| formula | symmetry | method | result | measured |
|---|---|---|---|---|
| stannous chloride | P-3m1 | r²SCAN+rVV10 | theoretical smallest direct band-gap energy Eg,dir 2.72 eV | SnCl2 (Pnma): band gap = 3.9 eV (300 K, diffuse reflectance) |
| Rh3Sn | P63/mmc | DFT-r2SCAN | incompressibility 223 GPa | - |